Crystal; Symmetry; Case; Method; Volume [Å³ per atom]; experimental value
Sn4SSe2Te; I-4m2; -; GGA-PBEsol; 27.0; -
Pt3TaTeSe7; Pm; -; r²SCAN+D3(BJ); 22.7; -
ZnBeTe2; P-4m2; -; r²SCAN+rVV10; 25.2; -
C22H12N2O2S; P-1; -; r²SCAN+rVV10; 9.8; volume = 10.21 Å³/atom (173 K, diffraction)
Na2GeSe3; P2_1/c; -; HSE; 27.4; -
Cu3Cr3Te8; R-3m; -; r²SCAN; 24.9; -
La5Rh3; P-1; -; r²SCAN; 28.6; -
CuRh2Te4; Fd-3m; -; r²SCAN; 23.9; -
C4H6AgN3; I-42d; -; r²SCAN+rVV10; 9.7; volume = 10.36 Å³/atom (291 K, diffraction)
BaP3; P2_1/c; -; vdW-DF-C09; 24.4; -
gallium oxide; Pnma; +0.75% [100] uniaxial strain; r²SCAN+D3(BJ); 11.3; unstrained Ga2O3 (C2/m): volume = 10.44 Å³/atom (273 K, diffraction)
Co7Ge; C2/m; -; r²SCAN; 11.2; -